DFT results

ordered In0.4Ga0.2Al0.4N (No. 160) was studied in SevenNet-0 (machine-learned potential), where its formation enthalpy equals -0.56 eV atom⁻¹. ScCd2 (Cmcm) was studied in r²SCAN, where its cell volume per atom equals 21.6 Å³ per atom. hexagonal Co(10-11) on an Al4CO4(110) substrate was studied in r²SCAN+rVV10, where its shortest film–substrate distance equals 2.00 Å and its interface dipole Δ equals 0.0366 eV. Within vdW-DF2, zinc-blende GaAs (remark: without LO-TO splitting) is found to have a highest-frequency Γ mode without LO–TO splitting of 226 cm-1. In the lab, it shows a highest zone-centre phonon of 269 cm⁻¹ (far-infrared ellipsometry). Conduction-band electrons in Li2ZnGeO4 (No. 31) was studied in r²SCAN+SOC, where its Seebeck coefficient S at T = 600 K and doping concentration 1e+18 cm⁻³ equals -466 μV/K, its Seebeck coefficient S at T = 600 K and doping concentration 1e+19 cm⁻³ equals -271 μV/K and its Seebeck coefficient S at T = 600 K and doping concentration 1e+20 cm⁻³ equals -105 μV/K. Ba2AlZrS5 (No. 36) was studied in r²SCAN+rVV10, where its mean Bader charge on barium atoms equals 1.46 e, its mean Bader charge on aluminum atoms equals 2.33 e, its mean Bader charge on zirconium atoms equals 1.95 e and its mean Bader charge on sulfur atoms equals -1.44 e. Within r²SCAN+rVV10, LaHf4Se8 (R-3m) is found to have a N(EF) including spin-orbit coupling of 0.31 per eV per atom. Within r²SCAN, a neutral vacant W site (Va_W) (site 1 of 2) in VW3Cr2B4 (No. 5) (supercell of 30 atoms) is found to have an average outward displacement of the defect's nearest neighbors of -0.053 Å and a maximum host-atom displacement of 0.060 Å. Within r²SCAN, HfFe2Si2 (No. 57) is found to have a bulk elastic modulus of 171 GPa. WC(10-10) on a ZnRh2O4(110) substrate was studied in r²SCAN+rVV10 (remark: this method failed a lab check: work of separation), where its ideal work of separation (W_sep) equals 2.93 J m-2. CsMnI2Cl (No. 123) was studied in r²SCAN+U+rVV10, where its net magnetization equals 0.00 μ_B/atom. Within DSH, Cu2AlInBr8 (C2) (1 + 1 superlattice) is found to have a computed band-gap energy of 5.08 eV. Sc6MnAs2 (No. 189) was studied in r²SCAN, where its saturation magnetic polarisation Js equals 0.095 T and its spin polarization at the Fermi level equals 41 %. Zr4TaB2 (No. 11) was studied in r²SCAN, where its net magnetization equals 0.00 μ_B/atom. A (211) slab of Co7ZnB4 (No. 38) was studied in r²SCAN, where its γ_surf equals 2.47 J m-2. Within GGA-PBEsol, BaCa2Br6 (No. 162) is found to have a cell volume per atom of 35.6 Å³ per atom. Within r²SCAN, ScTiCo (P4/nmm) is found to have a plasma frequency ωp of 3.22 eV, an rms Fermi velocity ⟨v_F²⟩^(1/2) of 2.18 ×10⁵ m/s, a λ × ρ0 of 11.5 ×10⁻¹⁶ Ω m², a lowest plasma frequency ωp of 3.03 eV, a plasma frequency along the direction where it is highest of 3.30 eV and a ρλ along the most favorable axis of 11.4 ×10⁻¹⁶ Ω m². In2GeS4 (C2/m) was studied in r²SCAN, where its electric field gradient Vzz at In equals -4.71 ×10²¹ V/m², its η of the EFG at In equals 0.71, its magnitude of the In quadrupole coupling constant equals 87.8 MHz, its frequency of the uppermost In NQR line equals 14.0 MHz, its electric field gradient Vzz at Ge equals 1.13 ×10²¹ V/m² and its η of the EFG at Ge equals 0.85. BaMn3S4 (No. 36) was studied in r²SCAN, where its formation enthalpy equals -1.41 eV atom⁻¹. Ta7Mo5 (No. 65) was studied in r²SCAN, where its second-order elastic constant C11 equals 353 GPa, its second-order elastic constant C12 equals 169 GPa, its second-order elastic constant C13 equals 166 GPa, its second-order elastic constant C22 equals 346 GPa, its second-order elastic constant C23 equals 168 GPa and its second-order elastic constant C33 equals 367 GPa. Pm-3m LaCd(111) on P41212 Ti5Si4(001) was studied in r²SCAN+rVV10, where its ideal work of separation (W_sep) equals 2.48 J m-2, its shortest film–substrate distance equals 2.58 Å and its work function of LaCd minus that of Ti5Si4 equals -1.91 eV. Mn2FeSbO6 (No. 7) was studied in r²SCAN (remark: the magnetic order is undecided), where its maximum local moment m_max equals 4.12 μ_B, its saturation magnetic polarisation Js equals 0.00 T and its energy gain of the FM state over the most stable alternative spin configuration equals -80 meV per magnetic atom. Experimentally, Mn2FeSbO6 (ilmenite-type, Fe/Sb disordered, R-3) has a saturation moment per atom of 0.435 μB (ceramic, 10 K, SQUID magnetometry). ordered Sr0.5Ca0.5La2InN (No. 139) (uniaxially strained by +3.6% along [110], zero transverse strain) was studied in GGA-PBEsol, where its lowest ω_opt(Γ) (< 0 if imaginary) equals -62.22 cm-1. Ba3Au4Zn2Al2 (No. 164) was studied in r²SCAN, where its 5p-projected electron count per Ba site in the occupied bands equals 6.0, its band center ε_5p − EF of occupied Ba states equals -13.99 eV, its 5d-projected electron count per Au site in the occupied bands equals 9.7, its band center ε_5d − EF of occupied Au states equals -5.00 eV, its 3d-projected electron count per Zn site in the occupied bands equals 10 and its band center ε_3d − EF of occupied Zn states equals -7.65 eV. NaGa4 (No. 139) was studied in r²SCAN, where its second-order elastic constant C11 equals 82.7 GPa, its second-order elastic constant C12 equals 34.3 GPa, its second-order elastic constant C13 equals 25.0 GPa, its second-order elastic constant C33 equals 138 GPa, its second-order elastic constant C44 equals 22.2 GPa and its second-order elastic constant C66 equals 20.0 GPa. Within r²SCAN, Mn3Co4Ge (No. 229) is found to have a formation enthalpy of -0.18 eV atom⁻¹. Within r²SCAN, MgSi (No. 11) is found to have an electric field gradient Vzz at Mg of -1.10 ×10²¹ V/m², a η of the EFG at Mg of 0.12, a magnitude of the Mg quadrupole coupling constant of 5.28 MHz, a frequency of the uppermost Mg NQR line of 1.58 MHz, an electric field gradient Vzz at Si of -1.43 ×10²¹ V/m² and a η of the EFG at Si of 0.94. Within r²SCAN+D3(BJ), C6Cl2Sb2S4 (No. 14) is found to have a formation enthalpy of 0.11 eV atom⁻¹. Sr3In2Ge (Cmcm) was studied in r²SCAN, where its electronic density of states at the Fermi level N(EF) equals 0.41 per eV per atom. Within GW (G0W0@r²SCAN), BeO (No. 136) (under biaxial strain of -1% in the (110) plane) is found to have a computed band-gap energy of 10.46 eV. Measurements on unstrained BeO (P63mc) find a band gap of 10.6 eV. Ca3Pt2In (No. 71) was studied in r²SCAN, where its electronic density of states at the Fermi level N(EF) equals 0.59 per eV per atom. Cs2Tl3Br5 (No. 12) was studied in HSE, where its computed minimum vertical gap between the valence and conduction bands equals 3.58 eV, its computed electronic band gap Eg with SOC included equals 3.35 eV and its computed SOC-corrected minimum direct gap equals 3.41 eV.